r2SCAN+D3 predicts that Na2Mg(CO3)2 (R-3) has an isotropic shear modulus of 43.2 GPa, an isotropic Young's modulus of 110 GPa, an isotropic Poisson's ratio of 0.273, an elastic constant C11 of 193 GPa, an elastic constant C12 of 51.3 GPa and an elastic constant C13 of 38.0 GPa.
vdW-DF3-opt2 gives wurtzite ZnO (P63mc) an isotropic shear modulus of 40.8 GPa, an isotropic Young's modulus of 111 GPa, an isotropic Poisson's ratio of 0.366, an elastic constant C11 of 196 GPa, an elastic constant C12 of 117 GPa and an elastic constant C13 of 101 GPa. Measurements on ZnO (P63mc) find a shear modulus of 46.3 GPa (wurtzite, single crystal, 298 K, Hill average from single-crystal constants, ultrasonic pulse), a Young's modulus of 120 GPa (303 K), a Poisson's ratio of 0.358 (hexagonal, 293 K, polycrystal average from single-crystal data), a C11 of 209.7 GPa (single crystal, 300 K), a C12 of 121.1 GPa (single crystal) and a C13 of 104 GPa (zincite, single crystal, 298 K).
vdW-DF2 gives KTaO3 (Pm-3m) an isotropic shear modulus of 117 GPa, an isotropic Young's modulus of 287 GPa, an isotropic Poisson's ratio of 0.231, an elastic constant C11 of 385 GPa, an elastic constant C12 of 73.9 GPa and an elastic constant C13 of 73.9 GPa. As measured, it has a shear modulus of 124 GPa, a Young's modulus of 316 GPa, a Poisson's ratio of 0.27, a C11 of 431 GPa (cubic, single crystal, 298 K) and a C12 of 103 GPa (cubic, single crystal, 298 K).
RPBE predicts that rock-salt ytterbium(III) phosphide has an isotropic shear modulus of 36.0 GPa, an isotropic Young's modulus of 90.1 GPa, an isotropic Poisson's ratio of 0.252, an elastic constant C11 of 147 GPa, an elastic constant C12 of 17.5 GPa and an elastic constant C13 of 17.5 GPa. Experimentally, YbP (Fm-3m) has a C11 of 270.3 GPa (NaCl structure, single crystal, Brillouin scattering) and a C12 of 150.4 GPa (NaCl structure, single crystal, Brillouin scattering).